When a small hole polaron in antimony trisulfide in P-1 is calculated with r²SCAN+rVV10 (remark: no self-trapped carrier was found), the self-trapping energy is 0.00 eV. We ran DFT (r2SCAN) on CaNi4GeP2 in P4/mmm and found that its worst-axis ρ0λ is 18.8 ×10⁻¹⁶ Ω m². When unstrained PbV2O6 (Pnma) is measured, the band gap is 2.6 eV. We ran hybrid DFT (HSE06) on lead metavanadate in Pmma (on the lattice of PbNb2O6) and found that its calculated band gap is 0.96 eV. When Ru4W11 in P42/mnm is calculated with DFT (r2SCAN), the formation enthalpy is 0.08 eV per atom. We ran DFT (PBEsol) on Cd2Hg2ZnTe5 in I-4m2 (remark: without LO-TO splitting) and found that its highest-frequency Γ mode without LO–TO splitting is 172 cm⁻¹. We ran TASK on NaCl2F in P4/mmm and found that its reciprocal of the direction-averaged inverse hole effective mass is 1.717 m₀. We ran r²SCAN with HSE06 band edges on substitutional N on the O site (N(O)) in SnGeO4 in I41md (site 8b at 0 0.19 0.73, in the growth that favours it most) and found that its E_form at the VBM (q = +1) is 2.40 eV, its E_form at the VBM (q = 0) is 2.54 eV and its E_form at the VBM (q = -1) is 4.83 eV. We ran r²SCAN+rVV10 on a thionyl fluoride(010) slab in Pca21 and found that its surface energy σ is 0.10 J/m2. When BaSBr in C2/m is calculated with WC, the cell volume per atom is 32.5 A^3/atom. We ran MACE-MPA-0 (machine-learned potential) on Y2Au3Si in Pmm2 (+0.5% biaxial strain in the (100) plane) and found that its strain energy is 0.669 meV atom⁻¹ and its mean in-plane stress (negative in compression) is 1.004 GPa. We ran HSE06+D3(BJ) on C10H10AuN2S8 in P-1 and found that its calculated band gap is 0.38 eV. We ran r²SCAN+U on CeVO3 in P21/c and found that its nearest-neighbour bond length d(V–O) is 1.98 Å and its nearest-neighbour bond length d(Ce–O) is 2.39 Å. When the (0001) surface of BaMg2 in P63/mmc (ending in half a plane of Mg over Ba) is calculated with DFT (r2SCAN), the isotropic surface stress f (tensile positive) is 0.7 N/m. We ran r²SCAN+rVV10 on C2H8Br3CdN in P21/c and found that its electron DOS mass mde is 0.74 m₀, its CB effective density of states at room temperature is 1.6e+19 cm⁻³, its energy separation to the next conduction band is 0.10 eV, its mh is 4.9 m₀, its hole density-of-states effective mass is 5.1 m₀ and its effective density of states for holes at room temperature is 2.9e+20 cm⁻³. When VYGe in I4/mmm (double counting: fixed, bands: r2scan, kelvin: 600) is calculated with r²SCAN+DMFT at 600 K with a fixed double counting, paramagnetic, the gap in the paramagnetic DMFT spectral function is 0.0 eV. Experimentally, ScN (Fm-3m) has a zone-centre LO phonon of 677 cm⁻¹ (film). When B1 scandium nitride is calculated with DFT (r2SCAN), the strongest IR peak position is 297 cm⁻¹, the absolute infrared intensity of the most intense band is 4723 km/mol, the sum of infrared (IR) band intensities is 4723 km/mol and the maximum polar-mode LO frequency ωLO is 655 cm⁻¹.